Computed values

SrAlO(BO3) (No. 56) was studied in r2SCAN, where its electron DOS mass m_de equals 0.51 m_0, its conduction-band effective DOS at 300 K equals 9.3e+18 cm⁻³, its energy separation between the two lowest conduction bands equals 0.46 eV, its effective hole mass equals 8.2 m_0, its hole density-of-states effective mass equals 13 m_0 and its N_v at 300 K equals 1.1e+21 cm⁻³.
An Al dopant on a Mg site in alpha-Mg2V2O7 (reduced coordinates (0.15, 0.12, 0.46), position 4e) was studied in r²SCAN with HSE06 band edges (remark: further charges may be stable), where its full width at half maximum of the emission band at 300 K for hole capture at charge 0 equals 0.46 eV.
Within r2SCAN, a (100) slab of Ag2HgSnTe2S2 (No. 5) (remark: may be polar) is found to have a surface energy γ of 0.58 J/m2.
Ga2Al2SiSb2Te (No. 5) was studied in r²SCAN+rVV10, where its calculated density equals 4.49 g/cm^3 and its cohesive energy E_c equals 3.50 eV per atom.
Within r2SCAN, TlPF6 (R-3) is found to have a P–F nearest-neighbor distance of 1.62 Å and a Tl–F nearest-neighbor distance of 2.99 Å.
AcFeHfO5 (No. 15) was studied in r²SCAN+U, where its E above hull equals 55 meV per atom, its calculated density equals 7.69 g/cm^3 and its heat of formation with spin-orbit effects included equals -3.185 eV per atom.
Within r²SCAN with HSE06's shift, amorphous Si66Sr21Ge13 oxide (remark: a learned potential made the glass) is found to have a computed Tauc bandgap E_g of 5.951 eV and a n(633 nm) of 1.579.
Ba3Pd4Sb4 (C2/m) was studied in r²SCAN+rVV10, where its g(E_F) equals 0.45 per eV per atom.
A H interstitial in MgZnSe2 (No. 26) was studied in DD-RSH-CAM, where its charge-state transition level (+/-) referenced to the VBM equals 2.36 eV and its charge-state transition level (+/-) under the CBM equals 1.44 eV.
Mg5Rh6As (No. 71) was studied in r2SCAN, where its volume per atom equals 14.4 Å^3/atom.
Within r2SCAN, KTlSO4 (No. 11) is found to have an electron occupation of the 3p subshell per potassium atom of 6.0, an occupied K 3p band centre relative to the VBM of -11.18 eV, an electron occupation of the 6s subshell per thallium atom of 1.9, an occupied Tl 6s band centre relative to the VBM of -2.17 eV, an electron occupation of the 6p subshell per thallium atom of 0.5 and an occupied Tl 6p band centre relative to the VBM of -2.99 eV.
A Bi dopant on a S site in tungstenite (WS2) (No. 194) was studied in HSE06, where its charge-state transition level (0/-) referenced to the VBM equals 0.25 eV and its charge-state transition level (0/-) under the CBM equals 1.34 eV.
AuSb2O6 (No. 14) was studied in r2SCAN, where its size of the spin moment per gold atom with spin-orbit interaction included equals 0.38 Bohr magnetons.
MnMoTeO6 (No. 18) was studied in r²SCAN+U+rVV10 (remark: without LO-TO splitting), where its ω_max(Γ) equals 971 cm^-1.
Within r²SCAN with HSE06 band edges, a H interstitial in ErMoO4Cl (No. 12) (at the defect's most favorable μ limit) is found to have an E_form (E_F at midgap) of 0.77 eV.
Within r2SCAN, Au4Zn3Al (No. 166) is found to have a volume per atom of 15.7 Å^3/atom.
Within r2SCAN, a Br interstitial in Hf5CN4 (No. 166) (remark: with one N atom pushed out of its site) is found to have an effective volume of one added bromine atom of 28.8 Å3.
Experimentally, unstrained Si3N4 (P63/m) has a highest zone-centre phonon of 1047 cm⁻¹ (Raman). cubic Si3N4 (biaxially strained by +2% in the (111) plane) was studied in MACE-MPA-0 (machine-learned potential) (remark: without LO-TO splitting), where its ω_max(Γ) equals 899 cm^-1.
Within HSE06 + SOC, CuScHfSe4 (Imma) is found to have an intrinsic a-axis conductivity per unit relaxation time (σ_a/τ) at T = 300 K of 0.00011 ×10¹⁸ per Ω m s, an intrinsic a-axis conductivity per unit relaxation time (σ_a/τ) at T = 600 K of 0.029 ×10¹⁸ per Ω m s, an intrinsic a-axis conductivity per unit relaxation time (σ_a/τ) at T = 900 K of 0.25 ×10¹⁸ per Ω m s, a ratio of b-axis electrical conductivity to relaxation time at 300 K without doping of 0.00011 ×10¹⁸ per Ω m s, a ratio of b-axis electrical conductivity to relaxation time at 600 K without doping of 0.030 ×10¹⁸ per Ω m s and a ratio of b-axis electrical conductivity to relaxation time at 900 K without doping of 0.26 ×10¹⁸ per Ω m s.
HfZrO4 (No. 4) was studied in HSE06, where its ion-clamped dielectric constant equals 4.56, its index of refraction (n) equals 2.14, its optical birefringence equals 0.052, its below-bandgap Fresnel reflectance equals 0.131 and its optical polarizability equals 8.75 Å³ per formula unit.
A (11-20) slab of Nd5CuBi3 (No. 193) was studied in r²SCAN+rVV10, where its electron work function equals 3.59 eV.
Within r²SCAN + SOC, Cd2Sn2SbP3 (C2) (remark: The undoped crystal's own electrons and holes change the coefficient by 10 μV/K or more up to 10¹⁸ per cm³ at 600 K and up to 10¹⁹ at 900 K, and the second set's often at heavier doping and lower temperature too. Those values, of which some even have their sign reversed, hang on the gap, and on giving electrons and holes the same relaxation time. r2SCAN usually makes a gap too narrow. HSE06 gives these bands a gap of 0.79 eV) is found to have a 300 K conductivity-to-relaxation-time ratio (undoped) of 0.00017 ×10¹⁸ per Ω m s, a 600 K conductivity-to-relaxation-time ratio (undoped) of 0.038 ×10¹⁸ per Ω m s and a 900 K conductivity-to-relaxation-time ratio (undoped) of 0.29 ×10¹⁸ per Ω m s.
Ga6Al2P5Sb3 (R3m) (+0.8% biaxial strain in the (11-20) plane) was studied in PBEsol, where its E(ε) − E(0) equals 1.207 meV per atom and its mean in-plane stress (negative in compression) equals 1.059 GPa.
Within r2SCAN, a (110) slab of CaTiSiO5 (No. 15) (O-terminated, with CaSiO beneath, from the bulk band edges) is found to have a surface electron affinity χ of 4.50 eV.
Within rVV10, Ta2Se (No. 129) is found to have a minimum optical phonon frequency ω_min at the Γ point (imaginary modes negative) of 43.30 cm^-1.
Within r²SCAN with HSE06 band edges, a film of PdSn3 on H-terminated diamond (110) (remark: this method failed its lab check) is found to have an electron Schottky barrier of 4.87 eV and a hole Schottky barrier of 0.43 eV.
Within r2SCAN, a (01-18) slab of MgBe12C5N2 (No. 166) is found to have a surface energy γ of 1.41 J/m2.
AgInSnTe3Se (No. 1) was studied in HSE06, where its volume per atom equals 33.8 Å^3/atom.
Within r²SCAN shifted to the HSE06 gap, Mg2CoN2 (No. 12) is found to have a refractive index (589 nm, 15° from c) of 2.94, a n (E ∥ b, λ = 589 nm) of 2.95 and a n (λ = 589 nm, E at 45° to a) of 3.47.
La8LuAgSi6O26 (No. 143) was studied in HSE06, where its computed min. direct gap equals 5.68 eV.
Within r²SCAN with HSE06 band edges, Pb on Bi's site in Bi7Ta3O18 (P1) (site 1a at 0.9 0.7 0.41, in the growth that favours it most) is found to have a charge-state -1 formation energy (E_F at the VB maximum) of 1.84 eV.
Within r²SCAN shifted to the HSE06 gap, K4ThMo4O16 (No. 88) is found to have a refractive index in the long-wavelength limit of 1.84, an ion-clamped dielectric constant of 3.37, a refractive index n (λ = 589 nm) of 1.87, a zero-frequency electronic birefringence Δn(0) of 0.007, a refractive-index anisotropy at 589 nm of 0.008 and an Abbe coefficient of 31.